SrMo2O5 (Pmma)
functional: r²SCAN
volume: 11.8 Å³/atom

cubic Bi2Ir (Fm-3m)
functional: revTPSS
volume: 24.5 Å³/atom

C15 LuFe2 (Fd-3m)
functional: LDA
volume: 13.7 Å³/atom

TaB2 (P63/mmc)
functional: HSE06
volume: 9.7 Å³/atom
experimental value: TaB2 (P6/mmm): volume 8.98 Å³/atom (diffraction)

monoclinic RaSr5O6 (C2/m)
functional: r²SCAN
volume: 18.2 Å³/atom

TiGeNbTe4 (Cm)
functional: r2SCAN+rVV10
volume: 25.7 Å³/atom

monoclinic Mg7Zn5 (C2/m)
functional: r²SCAN
volume: 18.4 Å³/atom

PbHgSn2Se4 (C2/m)
functional: HISS+SOC
volume: 26.8 Å³/atom

ZrSi2 (Cmcm)
functional: PET-OMat-S (machine-learned potential)
volume: 16.8 Å³/atom
experimental value: volume 16.79 Å³/atom (diffraction)

hexagonal HfZrGeN (P-6m2)
functional: LAK
volume: 15.9 Å³/atom

BaMn2O8 (P-3m1)
functional: rVV10
volume: 16.5 Å³/atom

hexagonal Ir2B3 (P63/mmc)
functional: r²SCAN
volume: 10.2 Å³/atom

TiNbC (P3m1)
functional: r²SCAN
volume: 13.6 Å³/atom

hexagonal CsNdS2 (P63/mmc)
functional: PET-OMat-S (machine-learned potential)
volume: 31.6 Å³/atom

rhombohedral MgIn2N2 (R-3m)
functional: r²SCAN
volume: 14.5 Å³/atom

cubic Ga4SbAs3 (P-43m)
functional: r2SCAN+rVV10
volume: 23.9 Å³/atom

NbTe2 (P63/mmc)
functional: r2SCAN+rVV10
volume: 27.9 Å³/atom
experimental value: NbTe2 (C2/m): volume 26.20 Å³/atom (diffraction)

monoclinic Cs4ZrO4 (P21/c)
functional: r2SCAN+rVV10
volume: 25.6 Å³/atom
experimental value: volume 26.10 Å³/atom (diffraction)

trigonal TaMoInC (P-3m1)
functional: SCAN
volume: 14.9 Å³/atom

Mg2Ga9Al (P4/mmm)
functional: r²SCAN
volume: 17.6 Å³/atom

tetragonal NdZnAsO (P4/nmm)
functional: HSE06
volume: 18.6 Å³/atom

tetragonal LaAgAuGa2 (P4/nmm)
functional: PBEsol
volume: 20.4 Å³/atom

trigonal Bi4GeTe7 (P-3m1)
functional: MS2
volume: 32.5 Å³/atom

Ba2BeN2 (I4/mmm)
functional: LAK
volume: 21.0 Å³/atom

orthorhombic PbMn2SnO8 (Cmmm)
functional: r2SCAN+U
volume: 11.1 Å³/atom

rhombohedral In2S3 (indium sulfide) (R-3c)
functional: HSE06
volume: 22.1 Å³/atom
experimental value: volume 21.83 Å³/atom (diffraction)

triclinic Cu2Hg2SnO5 (P1)
functional: r2SCAN+rVV10
volume: 13.5 Å³/atom

Na2BiSnBr8 (P2/m)
functional: r2SCAN+rVV10
volume: 31.7 Å³/atom

Zr2Fe2Ni5 (C2/m)
functional: r²SCAN
volume: 13.1 Å³/atom

orthorhombic Al5O3N3 (Pmm2)
functional: r²SCAN
volume: 11.3 Å³/atom

monoclinic C6H16F4N2Si (P21)
functional: r2SCAN+rVV10
volume: 7.8 Å³/atom
experimental value: volume 8.25 Å³/atom (120 K, diffraction)

triclinic CaCd15Be8O24 (P1)
functional: r2SCANh
volume: 12.0 Å³/atom